Simulation summary

Cr23C6 [Fm-3m] by r2SCAN => volume 11 Å³ per atom [measured: volume = 10.41 Å³/atom (diffraction)]
rhombohedral Cs2TlVF6 [R-3m] by r2SCAN+U => bulk modulus 41 GPa
CuAuIn2S4 [Fmm2], interstitial H, in the growth that favours it most by r2SCAN with HSE06 band edges => formation energy with Fermi level at valence band top (charge +1) 0.05 eV, formation energy with Fermi level at valence band top (charge -1) 3.22 eV
tetragonal Cs2ZnF5 [P4/mmm], -1% isotropic strain within the (001) plane by MACE-MPA-0 (machine-learned potential) => lowest optical phonon at the zone centre (negative if imaginary) -52.18 cm⁻¹
triclinic SrZr(PO4)2 [P-1], v_Sr, in the growth environment that most promotes this defect by r2SCAN with HSE06 band edges => formation energy with Fermi level in mid gap 1.68 eV
orthorhombic Hf4Co2NiPd [Pmm2] by GAM => density of states within about 0.4 eV of the Fermi level 0.786 states/eV per atom
PrBi2O4Cl [P4/mmm] by r2SCAN + spin-orbit coupling => undoped conductivity over relaxation time (900 K) 0.00060 ×10¹⁸ per Ω m s
tetragonal ScPd5As [P4/mmm] by r2SCAN => resistivity at 300 K (a) 21 μΩ cm, resistivity at 300 K (c) 12 μΩ cm
MgZrSe2 [P63/mmc] by r2SCAN shifted to the HSE06 gap => refractive index at long wavelengths 3.62, electronic permittivity 13.1, refractive index at 589 nm 3.23, birefringence at long wavelengths 0.819, birefringence at 589 nm 0.365, onset of direct absorption at 1 per μm 1.36 eV
cubic YCo4In [F-43m] by r2SCAN => electrons per atom (filled shells, In 5p) 2.6, band centre from the Fermi level (filled shells, In 5p) -3.22 eV
Mg2ZnS3 [Imm2] by r2SCAN => net magnetic moment 0.0 μB per atom
orthorhombic Hf4Fe3Ir [Pmmm] by r2SCAN => plasma frequency 3.63 eV, rms Fermi velocity 4.35 ×10⁵ m/s, resistivity times mean free path 17.2 ×10⁻¹⁶ Ω m², lowest plasma frequency 3.21 eV, highest plasma frequency 4.29 eV, resistivity times mean free path along best axis 12.3 ×10⁻¹⁶ Ω m²